Atomic electron affinity
- vanadium: 0.53 eV
- chromium: 0.68 eV
- manganese: no stable anion
- iron: 0.15 eV
- cobalt: 0.66 eV
- nickel: 1.16 eV
- copper: 1.24 eV
- zinc: no stable anion
- gallium: 0.30 eV
- germanium: 1.23 eV